Simulation summary

| Crystal | Symmetry | System | experiment | Method | Remark | Result |
|---|---|---|---|---|---|---|
| tetragonal Zn8Si | I4/mmm, tetragonal | - | - | PET-OMAD-S (machine-learned potential) | - | C11 97.21 GPa; C12 126.8 GPa; C13 78.56 GPa; C33 143.9 GPa; C44 -7.51 GPa |
| bcc Li | - | - | C11 13.4 GPa (bcc, single crystal), C12 11.4 GPa (single crystal, 298 K, adiabatic), C44 8.8 GPa (298 K, EBSD-coupled nanoindentation) | MS2 | from a calculation that gave no moduli | C11 12.3 GPa; C12 14.0 GPa; C13 14.0 GPa; C33 12.3 GPa; C44 9.9 GPa; C66 9.9 GPa |
| Ba2NiGe | R3m | - | - | PET-OMat-S (machine-learned potential) | - | C11 37.91 GPa; C12 12.08 GPa; C13 -0.17 GPa; C33 -0.20 GPa; C44 -0.04 GPa |
| trigonal PbAu2ZnGa | P3m1, trigonal | - | - | PET-MAD-S 1.6 (machine-learned potential) | doubtful: it relaxed to a cell whose proportions differ from the given one's by over 8% | C11 60.61 GPa; C12 59.00 GPa; C13 56.13 GPa; C33 62.53 GPa; C44 4.47 GPa |
| MoCuAl2 | P4/mmm | - | - | EAM (force field) | doubtful: it relaxed to a cell whose proportions differ from the given one's by over 8% | C11 93.58 GPa; C12 96.76 GPa; C13 66.99 GPa; C33 98.22 GPa; C44 40.46 GPa |
| tetragonal CsNa2TaSe4 | I-42m, tetragonal | cell parameters taken from CsNa2VSe4 | - | PET-MAD-S 1.6+D3(BJ) (machine-learned potential) | - | C11 49.48 GPa; C12 26.20 GPa; C13 15.46 GPa; C33 35.72 GPa; C44 2.53 GPa |
| orthorhombic MgFe2O4 | Imma, orthorhombic | - | - | r²SCAN | in the model cell's axes, which needn't be the real crystal's | C11 304 GPa; C13 135 GPa; C33 272 GPa; C44 99.3 GPa; C66 63.7 GPa |
| rhombohedral Ba2ScBiO6 | R-3, rhombohedral | - | - | MACE-MPA-0+D3(BJ) (machine-learned potential) | doubtful: the cell is unstable against strain in DFT | C11 119.2 GPa; C12 177.9 GPa; C13 77.39 GPa; C33 215.5 GPa; C44 50.05 GPa |
| paraguanajuatite (Bi2Se3) | - | - | - | RPBE | it relaxed far from the starting structure; from a calculation that gave no moduli | C11 52.5 GPa; C12 12.6 GPa; C13 0.5 GPa; C33 1.6 GPa; C44 0.1 GPa; C66 19.9 GPa |
| hexagonal Zr3RhIn3Ge2 | P-62m, hexagonal | - | - | PBEsol | doubtful: the cell is unstable against strain in DFT | C11 125.4 GPa; C12 146.7 GPa; C13 103.5 GPa; C33 168.3 GPa; C44 52.36 GPa |
| KSnO3 | P4mm | - | - | SevenNet-0 (machine-learned potential) | - | C11 84.11 GPa; C12 44.71 GPa; C13 35.00 GPa; C33 52.91 GPa; C44 13.97 GPa |